At the PBE level, VCl2·2H2O (C2/m) shows a density of 2.16 g/cm³, an energy above competing phases of 18 meV/atom and a cohesive energy of 3.72 eV/atom. According to r2SCAN, CsGaSe3 (P21/c) has a magnetic moment of 0.00 μB per atom. According to optB86b-vdW, KZnAs (P63/mmc) has a density of 3.81 g/cm³ and an energy above competing phases of -96 meV/atom. At the PBEsol level, B11 TiAg ((001)-plane biaxial strain: -1.5%) shows a phonon-limited resistivity at 300 K of 15.3 μΩ cm. According to r2SCAN, ScWB4 (Immm) has a shear modulus of 231 GPa and a Young's modulus of 539 GPa. At the PBEsol level, YBa2Cu3O7 (Pmmm) shows a density of states within about 0.4 eV of the Fermi level of 0.313 states/eV per atom. At the r2SCAN+U level, Sm2MnFeO6 (P21/c) shows a largest altermagnetic splitting of 0.34 eV, a mean altermagnetic splitting of 0.118 eV and a lead of the best altermagnetic order over the best other of 3.1 meV per magnetic atom. At the PBE level, CeVO4 (I41/amd) shows a density of 4.81 g/cm³, a cohesive energy of 6.69 eV/atom and a states at Fermi level of 0.95 per eV per atom. Experiment gives it a density of 4.76 g/cm³ (kusuite, tetragonal). At the r2SCAN level, EuIrGe (I41md) shows a density of 10.53 g/cm³, an energy above competing phases of 20 meV/atom, a cohesive energy of 5.12 eV/atom and a states at Fermi level of 1.07 per eV per atom. At the PBE+D3 level, LiI (Fm-3m) (+0.75% biaxial strain in the (001) plane) shows a volume of 26.8 Å³ per atom. Measurements on unstrained LiI (Fm-3m) find a volume of 27.00 Å³/atom (diffraction). According to PET-OMat-S (machine-learned potential), AlBP2 (P3m1) (under uniaxial strain of +1.5% in the [1-100] direction) has an energy relative to the unstrained cell of 1.922 meV/atom and a uniaxial stress, positive in tension of 2.466 GPa. At the HSE06 level, Ca2NF (I41/amd) shows a theoretical least direct gap of 3.19 eV. At the r2SCAN+rVV10 level, CsBiHgSe3 (Cmcm) (remark: without LO-TO splitting) shows a highest zone-center phonon of 181 cm⁻¹. At the LDA level, BeZnS2 (P3m1) shows a volume of 16.2 Å³ per atom. At the r2SCAN+rVV10 level, AgScSe2 (R3m) shows a magnetic moment of 0.00 μB per atom. According to PBE0, HfSi2GeO8 (P-1) has a theoretical band gap of 5.45 eV.